monoclinic SrCrP$_{2}$O$_{7}$ (P2$_{1}$/c) by r2SCAN+U (remark: Some of its fitted couplings may be false, so none of these values can be relied on) -> mean field temperature 13 K, Curie Weiss temperature -10 K, magnon bandwidth 2.1 meV, fastest magnon speed 1.2 km/s, slowest magnon speed 0.10 km/s
monoclinic LiAsSe$_{2}$ (Cc) by DFT (r2SCAN) -> static dielectric constant 15.3
monoclinic Zn$_{2}$MoO$_{4}$(TeO$_{3}$) (P2$_{1}$) by DFT (r2SCAN) -> mean electron effective mass 3.30 m_e
monoclinic FeSn$_{2}$(BO$_{3}$)$_{2}$ (C2/m), T = 300 K by r2SCAN+U+rVV10 -> frequency below which heat is carried in 100 nm grains (50%) 51 cm-1, frequency below which heat is carried in 100 nm grains (90%) 197 cm-1
rhombohedral MgAl$_{2}$TiO$_{6}$ (R3), Gd dopant on a Mg site by hybrid DFT (HSE06) (remark: further charges may be stable; 4f levels left out) -> transition level above valence band (+1/0) 4.28 eV, transition level below conduction band (+1/0) 0.96 eV
Y3AuAl2 (P4/mmm) by DFT (r2SCAN) -> electrons per atom (filled shells, Y 4d) 2.2, band centre from the Fermi level (filled shells, Y 4d) -2.26 eV, electrons per atom (filled shells, Au 5d) 9.6, band centre from the Fermi level (filled shells, Au 5d) -5.08 eV, electrons per atom (filled shells, Al 3p) 2.3, band centre from the Fermi level (filled shells, Al 3p) -2.08 eV
F-43m ZnTe(111)B on I4/mcm BaTe2(100) by r2SCAN+rVV10 -> work of separation 0.75 J/m², shortest distance across 2.54 Å, interface dipole 1.02 eV
hexagonal Ba$_{3}$YIr$_{2}$O$_{9}$ (P6$_{3}$/mmc) by DFT (r2SCAN) -> elastic constant (C11) 198 GPa, elastic constant (C12) 94.8 GPa, elastic constant (C13) 93.2 GPa, elastic constant (C33) 248 GPa, elastic constant (C44) 34.7 GPa
filled skutterudite SrFe$_{4}$Sb$_{12}$ by DFT (r2SCAN) -> mean phonon frequency (Sr) 95 cm-1, mean phonon frequency (Fe) 227 cm-1, mean phonon frequency (Sb) 122 cm-1
C5H12ClNO (P21/c) by r2SCAN+rVV10 -> mean Bader charge (C) 0.17 e, mean Bader charge (H) 0.16 e, mean Bader charge (O) -1.28 e, mean Bader charge (N) -1.11 e, mean Bader charge (Cl) -0.33 e
tetragonal TiNi$_{4}$Pt$_{3}$ (I4/mmm) by DFT (r2SCAN) -> interband ε2 (0.5 eV) 119, interband ε2 (0.75 eV) 96, interband ε2 (1 eV) 70, interband ε2 (1.25 eV) 51, interband ε2 (1.5 eV) 45, interband ε2 (2 eV) 30
Ti2PtAl3 (Cmmm), neutral Pt vacancy, 36-atom cell by v2-sregTM -> density of states within about 0.4 eV of the Fermi level 0.679 states/eV per atom
monoclinic CaSeO$_{3}$ (P2$_{1}$) by r2SCAN shifted to the HSE06 gap -> refractive index at long wavelengths 1.71, electronic permittivity 2.94, refractive index at 589 nm 1.74, birefringence at long wavelengths 0.081, birefringence at 589 nm 0.087, Abbe number 42
V$_{3}$Sn (100) [Pm-3n] grown on LiOH (001) [P4/nmm] by r2SCAN+rVV10 -> shortest distance across 2.28 Å, interface dipole 2.70 eV
Sr2InGa3Al4 (P-4m2) by DFT (r2SCAN) -> colour CIELAB (L*) 81, colour CIELAB (a*) 2, colour CIELAB (b*) -4, colour CIELAB (C*) 5
monoclinic CsAuTe$_{3}$ (C2/c) by r2SCAN+rVV10 -> electrons per atom (filled shells, Te 5p) 4.3, band centre from the valence band top (filled shells, Te 5p) -2.38 eV
hexagonal Gd$_{2}$O$_{3}$(11-20) surface (P-3m1), film 5.6 angstroms in thickness by hybrid DFT (HSE06) -> largest spin moment on one atom 6.928 μB
trigonal BaZn$_{2}$V$_{2}$O$_{8}$(0001) surface (P-3), O termination above Zn, from the bulk band edges by hybrid DFT (HSE06) -> surface electron affinity 4.40 eV
monoclinic Y$_{2}$Zr$_{3}$Ni$_{2}$ (C2/m) by DFT (r2SCAN) -> mean Bader basin volume (Y) 18.4 Å³, mean Bader basin volume (Zr) 22.4 Å³, mean Bader basin volume (Ni) 24.3 Å³
stephanite (Ag$_{5}$SbS$_{4}$) by DFT-PBE -> calculated band gap 0.54 eV; vs experiment: band gap = 1.62 eV (stephanite, powder, diffuse reflectance spectroscopy)
tetragonal Zr$_{3}$CoRu$_{2}$ (P4/mmm) by DFT (r2SCAN) -> states at the Fermi level per eV per atom of its element (Zr 4d) 0.48, states at the Fermi level per eV per atom of its element (Co 3d) 0.29, states at the Fermi level per eV per atom of its element (Ru 4d) 0.20
orthorhombic Hf$_{2}$ZrN (Cmmm), +1.2% axial strain in the [010] direction by DFT-PBEsol -> lowest optical phonon at the zone centre (negative if imaginary) 118.6 cm⁻¹
CaAsP2 (P-1) by DFT (r2SCAN) -> mean phonon frequency (Ca) 161 cm-1, mean phonon frequency (As) 159 cm-1, mean phonon frequency (P) 280 cm-1
monoclinic Y$_{5}$Ge$_{4}$ (C2/m) by hybrid DFT (HSE06) -> volume 23.8 Å³/atom; vs experiment: Y5Ge4 (Pnma): volume = 24.04 Å³/atom (298 K, diffraction)